First-principles data

LaCoO3 (lanthanum cobalt oxide) [P-1], double counting: fixed, kelvin: 1200 / PBEsol+DMFT at 1200 K with a fixed double counting, paramagnetic / paramagnetic DMFT band gap 0.0 eV / largest PM-state long-lived site magnetic moment along one axis calculated with DMFT 2.2 μB / largest unscreened (instantaneous) local moment along one axis within DMFT 2.42 μB; vs experimental value: LaCoO3 (rhombohedral distorted perovskite, R-3c): band gap = 0.6 eV
K3InF6 (potassium indium fluoride) [R-3] / DFT-r2SCAN / calculated density 3.19 g/cc / energy relative to the most stable decomposition products 9 meV atom⁻¹ / cohesive energy per atom 4.01 eV/atom
AcTcGe (actinium technetium germanide) [P4/nmm], (001) surface plane / r2SCAN+rVV10 / surface energy per unit area 0.51 J/m2
Co3OsSb12 (cobalt osmium antimonide) [R-3] / PBEsol, at 300 K with vibrations / finite-temperature volume V at 300 K (DFT-PBEsol, vibrations included) 23.51 Å3/atom
NbVP [Pnma] / DFT-PBE / G-modulus 111 GPa / modulus of elasticity 284 GPa
zinc-blende BeO, temperature: 300, bands: hse06, carriers: holes, doping: 19 / strained cells' stresses (r2SCAN) / longitudinal elastic stiffness given to AMSET 446 GPa
CrTiF6 [Imma] / r2SCAN+U / calculated density 2.57 g/cc / energy relative to the most stable decomposition products 22 meV atom⁻¹
BaIr2P2 (barium iridium phosphide) [I4/mmm] / DFT-PBEsol / DOS within ~0.2 eV of E_F 0.517 states/eV per atom / G_H 56.00 GPa / modulus of elasticity (Hill average) 143.7 GPa / elastic tensor component C11 248.2 GPa / elastic tensor component C12 113.6 GPa / elastic tensor component C13 55.75 GPa